Computed values

rutile osmium dioxide, pressurized to 5 GPa; GGA-PBE; minimum optical phonon frequency ω_min at the Γ point (imaginary modes negative): 152.6 cm⁻¹
trigonal Mg2N2Sr [P-3m1], under biaxial strain of -0.8% in the (0001) plane; r²SCAN; hole effective mass mh* harmonically averaged over directions: 0.555 m₀; strain energy: 1.432 meV per atom; mean in-plane normal stress in the tension-positive convention: -1.897 GPa
Zr6Co2Cu [I4/mcm]; r²SCAN; D_calc: 7.28 g/cm^3; decomposition energy ΔEd (compound minus competing phases): 45 meV per atom; cohesive energy: 5.42 eV atom⁻¹; D(EF): 0.82 per eV per atom
rhombohedral CoFe3Sc2 [R-3m]; r²SCAN; calculated E_gap: 0.00 eV
trigonal PdPo2Pt [P-3m1]; linear response in PBEsol; λep: 0.56
monoclinic Cl4S2Te2Ti3 [P2/m]; HSEsol; calculated minimum vertical gap between the valence and conduction bands: 0.31 eV; D_calc: 3.66 g/cm^3; decomposition energy ΔEd (compound minus competing phases): 98 meV per atom
monoclinic Br2Cl4ReRu [C2/m]; r2SCAN+rVV10; D_calc: 4.94 g/cm^3; decomposition energy ΔEd (compound minus competing phases): 63 meV per atom; cohesive energy: 3.53 eV atom⁻¹
Mo2ReSi6 [I4/mmm], (110) surface; RPBE; adsorption energy of atomic carbon at the GGA-RPBE level: 1.74 eV; adsorption energy of atomic oxygen at the GGA-RPBE level: -0.50 eV; RPBE adsorption energy difference E_ads(C) − E_ads(O): 2.24 eV
rhombohedral Ca2ISb [R-3m]; r2SCAN+rVV10; static dielectric constant: 12.3
rucklidgeite (Bi2PbTe4), nanosheet, 2-layer slab; r2SCAN+rVV10; energy of cleavage: 0.29 J m⁻²
trigonal Mg3MnO6Zn2 [P3m1], P3m1 configuration, 0% heteroatomic pairs; SevenNet-0 (machine-learned potential); energy relative to the P3m1 ordering with 25% unlike pairs: 0.263 meV per atom
B1 scandium arsenide; GGA-PBEsol; mean density of states in a window of roughly ±0.2 eV centred on EF: 0.138 states/eV per atom; intraband plasma frequency ωp (isotropic average): 3.126 eV; direction-averaged ρλ: 37.44 10⁻¹⁶ Ω m²
trigonal AgS [P32]; r²SCAN; V/N: 21.4 Å³ per atom
cubic Ag3Pb [Pm-3m]; EAM (force field); modulus of rigidity (Hill average): 17.36 GPa; modulus of elasticity (Hill average): 48.47 GPa; frequency of the highest optical mode at Γ in the computed cell: 130.2 cm⁻¹; enthalpy of mixing ΔH_mix with respect to pure Fm-3m lead and Fm-3m silver: 53.83 meV per atom; isotropic Poisson ratio (VRH): 0.396; longitudinal sound speed in the polycrystalline material: 3.046 km s⁻¹
monoclinic vanadium(III) oxyfluoride [P21/c]; GGA-PBE; V/N: 11.0 Å³ per atom
hexagonal CuO2Rh [P63/mmc], temperature: 300; r²SCAN; lattice thermal conductivity along the c axis at 300 K (BTE, r2SCAN): 86.60 W m⁻¹ K⁻¹
face-centered cubic silver; GGA-PBEsol; unit cell dimension a: 4.051 Å; D_calc: 10.78 g/cm^3; average nearest-neighbor distance ⟨dNN⟩: 2.864 Å; average distance from Ag to its 12 nearest neighbors: 2.864 Å [experimental value: a = 4.08 Å (photographic X-ray diffraction), density 10.5 g/cm³ (cubic close-packed)]
ThPo2O6 [Immm]; r²SCAN; formation energy: -2.06 eV atom⁻¹
tetragonal Ge2LaRu2 [I4/mmm]; r²SCAN; V/N: 18.8 Å³ per atom
monoclinic GeS2Se2Sn [Pm], nanosheet, 2-layer slab; DFT-LDA; energy of cleavage: 0.25 J m⁻²
HfZr2GeO8 [P2/m]; GGA-PBEsol (remark: doubtful); hole effective mass mh* harmonically averaged over directions: 0.911 m₀
cubic francium hydride [Pm-3m]; HSE; calculated E_gap: 3.26 eV
cubic F6FeTl3 [Fm-3m]; r2SCAN+U; highest magnetic moment on any atom: 4.07 Bohr magnetons; spontaneous magnetization: 0.00 T; ferromagnetic stabilization energy relative to the lowest competing magnetic order: -6 meV per magnetic atom
cubic La4Si3 [I-43d], wavelength: 1064, thickness: 10; r²SCAN; α_sol (flat surface): 51 %; T_vis (daylight, 10 nm thick film): 28 %; width of the photon-energy interval showing hyperbolic behaviour: 0.00 eV; polarization contrast in reflectance at 1064 nm: 0 points
NbTa2 [P-3m1]; r²SCAN; minimum optical phonon frequency ω_min at the Γ point (imaginary modes negative): 99.70 cm⁻¹
rhombohedral CoO3Tc [R3c]; r2SCAN+U fit to orders, Monte Carlo; T_N (fit to magnetic configurations): 497 K
Fe4ZnB4 [P-4m2]; PBEsol, at 300 K with vibrations; V(300 K) from PBEsol including phonons: 8.48 Å³ per atom
rock-salt zirconium nitride [Fm-3m], under biaxial strain of -2% in the (001) plane; GGA-PBEsol; electron-phonon resistivity at 300 K: 10.0 μΩ-cm [experimental value: unstrained ZrN (fcc, Fm-3m): resistivity 21 μΩ cm]
alpha-mercuric iodide [P42/nmc]; r2SCAN+rVV10; formation energy: -0.33 eV atom⁻¹ [experimental value: formation enthalpy -105.4 kJ/mol (red α, tetragonal)]
GaAlP2 [P-4m2]; GFN1-xTB (tight binding); V/N: 21.9 Å³ per atom
Hg2AsI [R3m]; PET-MAD-S 1.6 (machine-learned potential) (remark: doubtful: it includes the strain energy of another functional's geometry); formation energy: -0.16 eV atom⁻¹
cubic Ca4S3Te [Pm-3m]; GGA-PBEsol; V/N: 24.8 Å³ per atom